FeSb2O4 (P42/mbc): calculated and measured properties

Highest zone-center phonon (calculated without LO-TO splitting)
- calculated, r²SCAN+rVV10: 700 cm⁻¹
- calculated, r²SCAN+D4: 713 cm⁻¹
- calculated, LDA: 637 cm⁻¹
- calculated, BLYP: 648 cm⁻¹
- calculated, MS2: 655 cm⁻¹
- calculated, PET-OMat, harmonic, on a structure that the potential relaxed and DFT didn't: 696 cm⁻¹
- calculated, PBEsol: 659 cm⁻¹
- calculated, r2SCAN: 712 cm⁻¹
- calculated, PBE: 677 cm⁻¹
- calculated, revPBE: 669 cm⁻¹
- calculated, r²SCAN+U: 731 cm⁻¹
- calculated, rVV10: 612 cm⁻¹
- calculated, vdW-DF2: 632 cm⁻¹
- calculated, PBEsol, harmonic, on the crystal relaxed again in that: 618 cm⁻¹
- lab: 709 cm⁻¹ (polarised Raman)

Volume
- calculated, LAK: 16.49 Å³/atom
- calculated, r²SCANh: 15.73 Å³/atom
- calculated, vdW-DF3-opt2: 15.19 Å³/atom
- calculated, PBE: 16.03 Å³/atom
- calculated, PET-OMat-S (machine-learned potential): 16.62 Å³/atom
- calculated, r²SCAN0: 15.64 Å³/atom
- calculated, BLYP: 17.25 Å³/atom
- calculated, r2SCAN: 15.75 Å³/atom
- calculated, PBE0: 16.02 Å³/atom
- calculated, r²SCAN+U+rVV10: 15.62 Å³/atom
- calculated, PBEsol: 14.85 Å³/atom
- calculated, HSE06: 16.05 Å³/atom
- calculated, r²SCAN+U: 15.97 Å³/atom
- calculated, r²SCAN+rVV10: 15.36 Å³/atom
- lab: 15.58 Å³/atom (diffraction)
- lab: 15.60 Å³/atom (diffraction)

Bulk modulus
- calculated, r²SCAN+U+rVV10: 58 GPa
- lab: 49 GPa (298 K, high-pressure X-ray powder diffraction)